Formula & Space group & Case & Functional & Remark & Formation energy [eV/atom] & observed \\
\hline
rhombohedral In$_2$HfI$_6$ & R-3, No. 148 & - & r2SCAN+rVV10 & - & -0.81 & - \\
C49 TiGe$_2$ & - & - & r2SCAN & - & -0.40 & - \\
tetragonal CuTl$_5$ & P4/mmm, No. 123 & - & PBEsol & - & 0.13 & - \\
rhombohedral GaSbO$_3$ & R-3, No. 148 & - & r2SCAN+rVV10 & - & -1.77 & - \\
MgCu2-type HfMo$_2$ & - & - & r2SCAN & - & -0.17 & formation enthalpy = -19.2 kJ/mol (powder, high-temperature direct synthesis calorimetry) \\
orthorhombic Zn$_3$VO$_5$ & Pmn2$_1$, No. 31 & - & r2SCAN+U & - & -1.91 & - \\
tetragonal Zr$_3$TaPt$_4$Pd$_8$ & I4/mmm, No. 139 & - & r2SCAN+SOC & doubtful: it includes the strain energy of another functional's geometry & -0.80 & - \\
Sr3Cu8Sn4 & P63mc & - & r2SCAN & - & -0.28 & - \\
stannite Cu$_2$CdSiTe$_4$ & I-42m, No. 121 & - & HSE06 & doubtful: it includes the strain energy of another functional's geometry & -0.31 & - \\
rhombohedral Pb$_3$Sb$_2$ & R-3m, No. 166 & without spin polarization & r2SCAN+rVV10 & - & -0.04 & - \\
tetragonal YFe$_4$Sn$_6$ & I-42m, No. 121 & - & r2SCAN & - & -0.02 & - \\
monoclinic C$_{10}$H$_{12}$N$_2$O$_5$ & P2$_1$, No. 4 & - & r2SCAN+rVV10 & - & -0.37 & - \\